Simulation summary

BEEF-vdW predicts that Ti₅CrMn₆ (Immm) (+3% uniaxial strain along [010]) has an electronic DOS in a window of about ±0.4 eV centered on the Fermi energy of 1.015 states/eV per atom. r²SCAN+rVV10 predicts that Rb₅GaAs₂ (R3̄m) has an optical dielectric constant (real part, 633 nm) of 2.4 and an imaginary permittivity ε″ at 633 nm of 0.33. r²SCAN+SOC gives electrons in Mg2SeS (P-4m2) a maximum PF/τ at 300 K with a Seebeck coefficient of at least 100 μV/K in magnitude of 2.1 ×10¹⁰ W/(m K² s), a maximum PF/τ at 600 K with a Seebeck coefficient of at least 100 μV/K in magnitude of 6.7 ×10¹⁰ W/(m K² s) and a maximum PF/τ at 900 K with a Seebeck coefficient of at least 100 μV/K in magnitude of 19 ×10¹⁰ W/(m K² s). r²SCAN+rVV10 predicts that K₂Sn₂S₅ (C2/c) has a compression modulus of 31 GPa. r2SCAN meta-GGA gives VWMoRu (F4̄3m) a 450 nm reflectance of 62 %, a 550 nm reflectance of 62 %, a 633 nm reflectance of 60 % and a 650 nm reflectance of 59 %. r2SCAN meta-GGA predicts that monocalcium dialuminate (Pmn2₁) has a max. EO coefficient rij of 4.51 pm/V, a maximum n³r of 18.8 pm/V and a highest n³r normalized by the relative permittivity in the field direction of 2.95 pm/V. r2SCAN meta-GGA gives SrPd2AuGe (P4/nmm) an EFG Vzz (Sr) of -0.84 ×10²¹ V/m², an electric field gradient asymmetry η at the strontium nucleus of 0.00, a Sr quadrupolar coupling magnitude of 6.19 MHz, a position of the highest-frequency peak in the strontium NQR spectrum of 1.03 MHz and an EFG Vzz (Pd) of 2.65 ×10²¹ V/m². HSE06 hybrid DFT predicts that a (100) slab of Ba₂InO₃Cl (P4/nmm) (6.3 Å film) has a surface ionization energy of 5.37 eV. OFR2 gives full-Heusler ScCo₂Sn (at 20 GPa) an electronic DOS in a window of about ±0.2 eV centered on the Fermi energy of 0.319 states/eV per atom, a mean carrier speed at the Fermi energy of 4.557 10⁵ m/s, a DOS spin polarization near EF of 85.81 % and a highest spin moment of any atom of 0.644 μ_B. As measured, ScCo2Sn (Fm-3m) at ambient pressure has an ordered moment of 0.55 μB (for Co, magnetization at 5 K). r²SCAN+rVV10 gives Hf₂Ni₃ (I4/mmm) an imaginary part of the interband dielectric function averaged over 800–2500 nm of 28.5, a mean absorption cross section per unit volume of a small sphere in water at wavelengths from 700 to 1350 nm of 7.8 μm² per μm³ and a mean absorption cross section per unit volume of a small sphere in water at wavelengths from 400 to 700 nm of 12.0 μm² per μm³. r2SCAN meta-GGA predicts that SrPdSn₆ (Amm2) has an average volume per atom of 26.9 Å³ per atom. r2SCAN meta-GGA gives U₂Ni₂₁B₆ (Fm3̄m) a net magnetic moment μ of 0.03 μB per atom. r²SCAN+rVV10 with HSE06 band edges predicts that V_H in C₁₃H₁₁ClCuN₃ (Cmc2₁) (site 8b at 0.1 0.19 0.55, in equilibrium with the phases into which the crystal would decompose) (remark: further charges may be stable) has a defect formation energy at mid-gap of 2.00 eV. HSE06 hybrid DFT gives Eu_Cu in Tl₃Cu₃Ta₂S₈ (C2) (site 4c at 0.13 0.25 0.68) an E(+1/0) - E_VBM of 2.45 eV and an E_CBM - E(+1/0) of 0.17 eV. r²SCAN+SOC gives holes in K3AlF6 (Fm-3m) (remark: The holes are so heavy that they may hop rather than move in bands, which the calculation assumes) a thermopower S with 1e+18 carriers/cm³ at 300 K of 851 μV/K, a thermopower S with 1e+19 carriers/cm³ at 300 K of 653 μV/K, a thermopower S with 1e+20 carriers/cm³ at 300 K of 454 μV/K and a thermopower S with 1e+21 carriers/cm³ at 300 K of 256 μV/K. HSE06 hybrid DFT gives V₃Mo₂ (R3̄m) (-1.5% uniaxial strain along [0001]) a softest optical mode frequency at q = 0 (negative if unstable) of 209.4 1/cm. r²SCAN+rVV10 predicts that Sr₈P₅Se (I4̄) (remark: metallic, and in good metals electrons carry most of the heat) has a bulk-to-shear modulus ratio of 1.69, a longitudinal acoustic velocity of 4.49 km/s, a transverse elastic wave velocity vt of 2.58 km/s, an average sound velocity of 2.87 km/s, a characteristic Debye temperature Θ of 281 K and a κ_min of 0.58 W/m-K. r2SCAN meta-GGA predicts that Ge_Hf in amorphous O₆₆.₆₇Hf₁₆.₆₇Si₁₆.₆₇ (mean over sites, Fermi level at the valence band's top, against Ge and hcp Hf) (remark: the same calculation in HSE06 failed its lab check; a learned potential made the glass) has a formation energy in charge state +1 of 6.41 eV, a formation energy in charge state 0 of 6.43 eV, a formation energy in charge state -1 of 9.59 eV and a formation energy in charge state -2 of 12.18 eV. r²SCAN+U+rVV10 predicts that RbTlCuCl₄ (P2₁/m) has an occupied Cu 3d band center relative to the valence band maximum of -3.45 eV, a 3p-projected electron count per Cl site in the occupied bands of 5.6 and an occupied Cl 3p band center relative to the valence band maximum of -1.66 eV. r²SCAN+rVV10 gives KTlTaCl₆ (P3̄1c) a net magnetic moment μ of 0.11 μB per atom. r2SCAN meta-GGA predicts that a (110) slab of BaLa₂PtO₅ (P4/mbm) (top layer a half layer of Ba₂O₂, then La) has a surface energy of 1.24 J/m². r2SCAN meta-GGA gives Mo₁₂NiSi₃ (Pmmm) a 4d-projected electron count per Mo site in the occupied bands of 5.3, an occupied Mo 4d band centre relative to EF of -2.99 eV, a 3d-projected electron count per Ni site in the occupied bands of 8.7, an occupied Ni 3d band centre relative to EF of -2.08 eV, a 3p-projected electron count per Si site in the occupied bands of 2.8 and an occupied Si 3p band centre relative to EF of -4.35 eV. r2SCAN meta-GGA gives MgTiIrGa (F4̄3m) a shear elastic modulus of 47.7 GPa, a Young's modulus of 129 GPa, a Poisson's ratio σ of 0.35, a mass density of 9.10 g cm⁻³, a bulk modulus of 147 GPa and an A^U of 3.2. r2SCAN meta-GGA predicts that MgVO₂ (C2/m) (+2% uniaxial strain along [100]) has a maximum zone-centre vibrational frequency of the computational cell of 564.0 1/cm, a highest spin moment of any atom of 2.301 μ_B, a strain-induced change in total energy of 3.036 meV/atom and a uniaxial stress (tension positive) of 5.032 GPa. r2SCAN meta-GGA gives EuPtCd (Pnma) a 5d-projected electron count per Eu site in the occupied bands of 1.8, an occupied Eu 5d band centre relative to EF of -2.79 eV, a 4f-projected electron count per Eu site in the occupied bands of 6.8, an occupied Eu 4f band centre relative to EF of -0.36 eV, a 5d-projected electron count per Pt site in the occupied bands of 9.2 and an occupied Pt 5d band centre relative to EF of -2.98 eV. r2SCAN meta-GGA gives Na₃CoCr₃S₈ (R3̄m) an average volume per atom of 18.4 Å³ per atom. HSE06 hybrid DFT gives La2Ni3PtSi2Ge2 (I212121) a ΔHf of -0.87 eV per atom. r2SCAN meta-GGA predicts that Ba₄PdPt₃ (Pmm2) has a compression modulus of 43 GPa. r2SCAN meta-GGA predicts that Fe₆CrMo₂Mn₃ (Immm) (remark: doubtful) has a mixing energy relative to Fe₂CrMn and Fe₂MoMn in the Fm3̄m structure of 6.467 meV/atom, an isotropic Poisson ratio (VRH) of 0.323, an aggregate compressional wave velocity VP of 4.728 km/s, an aggregate shear-wave velocity VS of 2.418 km/s and a Debye temperature ΘD from the average sound velocity of 347.9 K. r2SCAN meta-GGA predicts that SrB5O7F3 (Cmc21) has an energy above the hull (EAH) of 0.0 meV/atom, an atomization energy per atom of 6.41 eV per atom and a mass density of 2.94 g cm⁻³. r2SCAN meta-GGA gives Sc4GaTe2Se (P2/m) an imaginary dielectric function ε2 (interband only) at 0.5 eV of 12, an imaginary dielectric function ε2 (interband only) at 0.75 eV of 16, an imaginary dielectric function ε2 (interband only) at 1 eV of 18, an imaginary dielectric function ε2 (interband only) at 1.25 eV of 16, an imaginary dielectric function ε2 (interband only) at 1.5 eV of 14 and an imaginary dielectric function ε2 (interband only) at 2 eV of 9.5. r²SCAN with HSE06 band edges gives O vacancy in GaAl3O6 (R-3) (site 18f at 0.0 0.31 0.13) (remark: further charges may be stable) a PL FWHM (300 K, hole capture, initial charge +1) of 0.81 eV.